DFT (r2SCAN) gives BaMg(SeO4)2 (space group R-3) a formation enthalpy of -1.70 eV atom⁻¹.

DFT (PBEsol) gives Sn4Ge7Si (space group P3m1, trigonal) (biaxial ε∥ = -3%, (0001) plane) (remark: doubtful) an elastic strain energy of 19.48 meV/atom.

DFT (r2SCAN) predicts that SrGd2O4 (space group Pnma) has a maximum local spin magnetic moment μ_spin within a sphere of 6.85 μB and a min E(other magnetic orders) − min E(altermagnetic orders) of -1.7 meV per magnetic atom. In experiments on it, the ordered moment is 6.8 μB (for Gd, 1.6 K, powder neutron diffraction).

DFT (r2SCAN) predicts that K2CdZn2S4 (space group C2/m, monoclinic) has an electric field gradient Vzz at Zn of -3.52 ×10²¹ V/m², a ηQ(Zn) of 0.86, an abs(CQ) for Zn of 10.4 MHz and a highest Zn NQR frequency of 2.81 MHz.

DFT (r2SCAN) predicts that copper(II) oxide (CuO) (space group I4/m, tetragonal) (300 K) has a median group velocity of heat-carrying phonons along the direction of lowest thermal conductivity of 2.3 km/s and a κ-weighted median phonon lifetime for transport along the least conductive direction of 53 ps.

DFT (r2SCAN) predicts that YZr3N4 (space group Cmmm, orthorhombic) has a plasma frequency of 6.69 eV, a square root of the mean-square Fermi velocity of 8.69 ×10⁵ m/s, an interconnect figure of merit ρλ of 9.98 ×10⁻¹⁶ Ω m², a minimum plasma frequency of 6.60 eV, a max. plasma freq. of 6.82 eV and a ρλ along the most favorable axis of 9.63 ×10⁻¹⁶ Ω m².

r2SCAN+rVV10 predicts that Tl2Zn3S4 (space group Ibam, orthorhombic) has a magnetic moment per atom of 0.00 μ_B/atom.

r2SCAN+rVV10 shifted to the HSE06 gap predicts that CsTlSnCl4 (space group I4mm, tetragonal) has a long-wavelength index of refraction of 2.03, a high-frequency dielectric constant of 4.11, a n at 589 nm of 2.33, a zero-frequency electronic birefringence Δn(0) of 0.097, an optical anisotropy Δn (589 nm) of 0.411 and an E_onset (direct absorption, α = 1/μm) of 2.22 eV.

r2SCAN+rVV10 gives MgSnTe2 (space group P3m1) (at 300 K) a κL ∥ a (within one 100 nm grain) of 1.7 W/m·K, a lattice thermal conductivity along the b axis within a single 100 nm grain of 1.7 W/m·K and a κL ∥ c (within one 100 nm grain) of 0.90 W/m·K.

DFT (r2SCAN) gives Lu2BiSbO8 (space group C2) a frequency of the lowest Γ-point optical mode (negative values denote imaginary frequencies) of 90.79 cm^-1, an average electronic part of the relative permittivity of 4.932 and a direction-averaged n(0) of 2.221.

DFT (r2SCAN) gives Au2F (space group C2, monoclinic) a real part of the relative permittivity at 633 nm of 2.0 and an imaginary part of the relative permittivity at 633 nm of 4.9.

DFT (r2SCAN) gives Sc4CoNi2Pd (space group R-3m, rhombohedral) (remark: metallic, and in good metals electrons carry most of the heat) a B/G of 2.12, a longitudinal wave speed cL of 5.53 km/s, a transverse sound velocity of 2.97 km/s, a Debye sound velocity vD of 3.32 km/s, a Debye temp. of 390 K and a κL,min of 1.0 W/m·K.